Simulation summary

Q: What does PBE give for inverse perovskite Ba3PbN?
A: The atomic volume is 35 Å^3/atom.

Task: estimate the PBE result for CaZn2Si2 (calcium zinc silicide) (I4/mmm, #139).
Answer: atomic volume 18 Å^3/atom

Task: estimate the r2SCAN result for the Na-Li-Au-In compound NaLiAuIn (F-43m, #216).
Answer: atomic volume 19 Å^3/atom

Task: estimate the PBE result for YGeTe (P4/nmm, #129).
Answer: atomic volume 26 Å^3/atom

Task: estimate the r2SCAN result for Ba3TaO4(AsO4) (R3m, #160).
Answer: atomic volume 17 Å^3/atom

Task: estimate the r2SCAN+rVV10 result for CsYTe2 (P63/mmc).
Answer: atomic volume 39 Å^3/atom

Task: estimate the SevenNet-l3i5 (machine-learned potential) result for Mg3S2 (magnesium sulfide) (R32, #155).
Answer: atomic volume 22 Å^3/atom

Task: estimate the r2SCAN+D3(BJ) result for rocksalt SrSe (Fm-3m, #225).
Answer: atomic volume 30 Å^3/atom
Experimentally, it has a volume of 30.23 Å³/atom (diffraction).

Q: What does LDA give for rocksalt SrS (Fm-3m, #225) (+2.4% biaxial strain in the (001) plane)?
A: The atomic volume is 27 Å^3/atom.
Experiment gives unstrained SrS (Fm-3m) a volume of 27.26 Å³/atom (diffraction).

Q: What does LDA give for Sr4SO3 (Pm-3m)?
A: The atomic volume is 19 Å^3/atom.

Q: What does PBE give for the Li-Mo-Ir compound Li5Mo3Ir7 (P3m1, #156)?
A: The atomic volume is 14 Å^3/atom.

Task: estimate the r2SCAN+rVV10 result for Pb2SeI2 (P-3m1).
Answer: atomic volume 37 Å^3/atom

Task: estimate the r2SCAN result for RbB5C (Pmc21, #26).
Answer: atomic volume 10 Å^3/atom

Q: What does PET-OMAD-S (machine-learned potential) give for the La-Pd-Ga compound LaPd2Ga2 (I4/mmm, #139) (remark: doubtful: it relaxed to a cell whose proportions differ from the given one's by over 8%)?
A: The atomic volume is 19 Å^3/atom.

Q: What does PET-OMAD-S+D3(BJ) (machine-learned potential) give for Be2C (Fm-3m) (+0.8% uniaxial strain along [111])?
A: The atomic volume is 7 Å^3/atom.
Experiment gives unstrained Be2C (Fm-3m) a volume of 6.77 Å³/atom (diffraction).

Q: What does PBE give for Cu3VSe4 (P-43m)?
A: The atomic volume is 21 Å^3/atom.